Calculated properties

Q: What does DFT-r2SCAN give for Mn₂VSe₄ (C2/m)?
A: The net spin moment is 1.57 μB/atom.

Task: estimate the rMS-RPBEl result for USb₂ (P4/nmm).
Answer: net spin moment 0.00 μB/atom

Task: estimate the r2SCAN+rVV10 result for BiPtAlSe₄ (P-1).
Answer: net spin moment 0.00 μB/atom

Q: What does r2SCAN+rVV10 give for GaNbWS₅ (P3) (remark: the magnetic order is undecided)?
A: The net spin moment is 0.01 μB/atom.

Q: What does DFT-r2SCAN give for Fe₂Pt₂Ni₃ (Cmmm) (-0.5% uniaxial strain along [100])?
A: The net spin moment is 1.23 μB/atom.

Q: What does DFT-HSE06 give for the (100) LaPdMnGe₂ surface (I-4m2) (4.2 Å film)?
A: The net spin moment is 0.84 μB/atom.

Q: What does r2SCAN+rVV10 give for UHTeBr (R3m)?
A: The net spin moment is 0.50 μB/atom.

Q: What does rev-vdW-DF2 give for 1H-CaAlSi?
A: The net spin moment is 0.00 μB/atom.

Task: estimate the MS-B86bl result for Ca₃Fe₂CuO₆ (C2/m).
Answer: net spin moment 0.58 μB/atom

Q: What does DFT-r2SCAN give for TaN (P-62m)?
A: The net spin moment is 0.00 μB/atom.

Q: What does TASK give for SrFe₂O₆ (P-31m) (remark: not the ground state)?
A: The net spin moment is 0.67 μB/atom.

Q: What does DFT-r2SCAN give for ZnMnInS₄ (Imma)?
A: The net spin moment is 0.57 μB/atom.

Task: estimate the BLYP result for FeIr₄ (I4/m) (remark: not the ground state).
Answer: net spin moment 0.65 μB/atom

Q: What does DFT-r2SCAN give for Li₃OCl (Pm-3m)?
A: The net spin moment is 0.00 μB/atom.

Task: estimate the DFT-r2SCAN result for V₂NH (R-3m).
Answer: net spin moment 0.00 μB/atom

In experiments on GdFe2 (Fd-3m), the net moment is 1.31 μB/atom (at 5 K, by SQUID magnetometry, on a polycrystal).
Q: What does revPBE give for C15 GdFe2 (Fd-3m)?
A: The net spin moment is 1.14 μB/atom.